First-principles data

At the r2SCAN meta-GGA level, ThNi2H2 (space group P6/mmm) shows an enthalpy of formation of -0.4 eV/atom. At the RPBE level, LaNiAl4 (space group Cmcm) (compare: mixture) shows a volume calculated with the RPBE functional of 19.00 Å^3/atom and a ΔEf (RPBE) of -0.527 eV/atom. According to PBE (216 sites), the singly negative NV centre with back-site carbon in zinc-blende SiC has a fine-structure parameter D of 965.5 MHz, a zero-field splitting parameter E of 201 MHz and an isotropic ¹³C hyperfine coupling constant A_iso at C1 of 51.7 MHz. According to DFT-LDA, RbLaF4 (space group R-3m) ((0001)-plane biaxial strain: -0.8%) (remark: doubtful) has a hole eff. mass (directional harmonic avg.) of 3.268 m_e. According to HSE06 hybrid DFT, BN (space group F-43m) (uniaxially strained by -1% along [110]) has a calculated bandgap of 5.7 eV. As measured, unstrained BN (cubic (zincblende), F-43m) has a band gap of 6.0 eV (indirect). At the DFT (PBE) level, TaOs3 (space group Pm-3m) shows a shear modulus of elasticity of 169.1 GPa and a tensile modulus of 434 GPa. According to HSE06 hybrid DFT, TmInO3 (space group R32) (remark: 4f levels left out) has a calculated minimum direct band gap of 4.39 eV. At the r2SCAN meta-GGA level, Ru4AlSi3 (space group Im-3m) (remark: doubtful: it includes the strain energy of another functional's geometry) shows an enthalpy of formation of -0.7 eV/atom. According to r2SCAN meta-GGA, half-Heusler HfCoSb (space group F-43m) has a mass density of 10.89 g/cm^3, a ΔE vs. competing phases of -258 meV/atom and an E_coh of 5.24 eV/atom. According to DFT (PBEsol), TiCd (space group P4/nmm) ((001)-plane biaxial strain: +3%) has a room-temperature resistivity of 37 uOhm cm. According to DFT (PBEsol), antifluorite Mg2Sn (space group Fm-3m) (+3% biaxial strain in the (001) plane, other dimensions held) has a lowest zone-center optical phonon frequency (negative if imaginary) of 169.6 cm⁻¹. According to r2SCAN meta-GGA, VTaC2 (space group P-6m2) has a volume of 12 Å^3/atom. At the HSE06 hybrid DFT level, BiMgO(BO3) (space group Pnma) shows a calculated bandgap of 4.7 eV. At the HSE06 hybrid DFT level, RbScS2 (space group R-3m) shows a calculated minimum direct band gap of 3.69 eV. At the r²SCAN+rVV10 level, hexagonal NiSe (space group P63/mmc) shows a volume of 15 Å^3/atom. In the lab, it shows a volume of 15.51 Å³/atom (diffraction). According to r2SCAN meta-GGA, FeZrO3F2 (space group C2/c) has a mass density of 4.52 g/cm^3, a ΔE vs. competing phases of 27 meV/atom and an E_coh of 5.77 eV/atom. According to r2SCAN meta-GGA, Ba2CaTi3O9 (space group Cmm2) has a volume of 13 Å^3/atom. At the r2SCAN meta-GGA level, Na2ZnSiSe4 (space group C2) shows a mass density of 3.85 g/cm^3, a ΔE vs. competing phases of 36 meV/atom and an E_coh of 3.24 eV/atom. At the r²SCAN+rVV10 level, SrAlGeH (space group R-3m) shows a net magnetization of 0.0 μ_B/atom. At the vdW-DF-cx level, LiSnN (space group P3m1) shows a mass density of 5.17 g/cm^3 and a ΔE vs. competing phases of 18 meV/atom. At the PBEsol+D3 level, Zn3STe2 (space group I-4m2) shows a lowest zone-center optical phonon frequency (negative if imaginary) of 44.30 cm⁻¹. According to anisotropic Eliashberg theory in PBEsol, Ba4PtGa2 (space group P-3m1) has a Tc obtained by solving the anisotropic Eliashberg equations of 0.0 K. At the EAM (force field) level, NiAg3 (space group P-6m2) (remark: without LO-TO splitting) shows a highest phonon wavenumber at q = 0 (without LO–TO splitting) of 214 cm⁻¹. According to r2SCAN meta-GGA, Li6BaPd (space group Cm) has a mass density of 2.42 g/cm^3, a ΔE vs. competing phases of 26 meV/atom, an E_coh of 2.07 eV/atom and a density of states at the Fermi energy of 0.40 per eV per atom.